{"compound": "hexagonal Ba₃SnO", "space_group": "P6₃/m", "method": "DFT-HSE06", "volume [Å³ per atom]": 33.2, "expt.": "Ba3SnO (Pm-3m): volume 32.34 Å³/atom (diffraction)"}
{"compound": "TaPtS2Se2", "space_group": "P-3m1", "system": "on the lattice of VPtS2Se2", "method": "PBE+D3(BJ)", "mean distance to the nearest neighbour [Å]": 2.484, "mean distance from the Ta site to its 6 nearest neighbours [Å]": 2.595}
{"compound": "rhombohedral ordered Cd₀.₅Zn₀.₅Se", "space_group": "R3m", "method": "DFT-PBEsol", "volume [Å³ per atom]": 25.3}
{"compound": "monoclinic ordered W₀.₅Mo₀.₅S₂", "space_group": "C2/m", "system": "two-dimensional structure, 1 layer", "method": "MACE-MPA-0+D3(BJ) (machine-learned potential)", "cleavage energy [J/m²]": 0.52}
{"compound": "rhombohedral CsGeCl₃", "space_group": "R3m", "method": "r²SCAN+rVV10", "mass of the electrons' large polaron [mₑ]": 1.074, "mass of the holes' large polaron [mₑ]": 0.341, "Fröhlich coupling α of the electrons": 3.07, "binding of the electrons' large polaron [meV]": 78.8, "Fröhlich coupling α of the holes": 1.97, "binding of the holes' large polaron [meV]": 49.8}
{"compound": "tetragonal ScZr₂Ga₂", "space_group": "P4/mbm", "method": "DFT-r2SCAN", "formation energy [eV per atom]": -0.62}
{"compound": "monoclinic Rb₂Zn₃O₄", "space_group": "C2/c", "method": "r²SCAN+rVV10", "density [g/cm³]": 5.25, "energy above competing phases [meV/atom]": -27, "cohesive energy [eV/atom]": 3.61}
{"compound": "tetragonal Cu₂CdSiSe₄", "space_group": "I4̄", "method": "DFT-r2SCAN", "hole mass in the heaviest direction [mₑ]": 1.10, "holes' distance to the next band at their edge [eV]": 0.00, "electrons' least distance to the next band, among the states near their edge [eV]": 1.23, "holes' least distance to the next band, among the states near their edge [eV]": 0.00, "distance from the electrons' edge to the other spin's [eV]": 0.00, "distance from the holes' edge to the other spin's [eV]": 0.00}
{"compound": "Zr3Ir2Al", "space_group": "Fd-3m", "method": "PBEsol, quasi-harmonic to first order", "mean linear thermal expansion at 300 K by PBEsol [10⁻⁶/K]": 8.2, "mean linear thermal expansion from 300 to 1000 K by PBEsol [10⁻⁶/K]": 8.7, "mean Grüneisen parameter at 300 K by PBEsol": 1.97}
{"compound": "3C-SiC", "space_group": "F-43m", "system": "+1.5% biaxial strain in the (110) plane", "method": "GLLB-SC", "computed smallest direct gap [eV]": 5.340, "expt.": "unstrained SiC (3C, F-43m): smallest direct gap 6.0 eV (298 K)"}
{"compound": "trigonal Pb(IO₃)₂", "space_group": "P3̄", "method": "r²SCAN+rVV10", "magnetic moment [μB per atom]": 0.00}
{"compound": "cubic Na₃As", "space_group": "Fm3̄m", "system": "-1.5% uniaxial strain along [110], other dimensions held", "method": "optB88-vdW", "computed band gap [eV]": 0.26}